compound, space group, theory, remark, volume per atom [Å³/atom], expt.
Pb2OSe, P4/nmm, SevenNet-0 (machine-learned potential), -, 25.2, -
Li₆MgO₄, P4₂/nmc, r²SCAN, -, 8.9, -
RbSnAlF₆, P1, PET-MAD-S 1.6 (machine-learned potential), doubtful, 15.6, -
CaPtN, P4/mmm, r2SCAN-L, -, 16.6, -
Y₂Rh₃PdGa₄, P4̄m2, r²SCAN, -, 17.8, -
Co19Si8B4, C2, r²SCAN, -, 9.9, -
MgCdMnCl₆, P4₂nm, r2SCAN+U, -, 23.4, -
Au₄Zn₃, I4/mmm, HSE06, -, 16.4, -
MnUF₆·3H₂O, C2/c, r2SCAN+U, -, 10.2, "volume = 10.23 Å³/atom (294 K, diffraction)"
Na2Ni7O14, P-1, r2SCAN+U, -, 11.6, -
Ca₅Sb₃O, I4/mcm, r2SCAN+rVV10, -, 26.8, -
Li₁₇MnN₆, Pmm2, r²SCAN, -, 11.2, -
RuBr₃F, P2/c, r2SCAN+rVV10, -, 29.3, -
Tl4Nb2S11, P-1, HSE06+D3, -, 24.4, volume = 25.44 Å³/atom (diffraction)
C₁₄H₁₆S₄, P1̄, r2SCAN+rVV10, -, 9.8, "volume = 10.52 Å³/atom (293 K, diffraction)"
LaNiRhIn₂, P4/nmm, r²SCAN, -, 21.2, -
CsInSb, C2/m, r2SCAN+rVV10, -, 40.7, -
Y₂MnRu₅B₂, P4/mbm, r²SCAN, -, 14.0, -
Ba₂Pt₄Ga₃Al, P4̄m2, r²SCAN, -, 21.0, -
Rb2Li2SeS, P4mm, r2SCAN+rVV10, -, 24.5, -
PaU₂O₈, Pmma, r²SCAN, -, 15.5, -
Sr₃CaMg₃, Cmmm, r²SCAN, -, 39.5, -
Mn₂NiPd₅, I4/mmm, r²SCAN, -, 14.3, -
SrCuScTe₃, Cmcm, HSE06, -, 27.9, -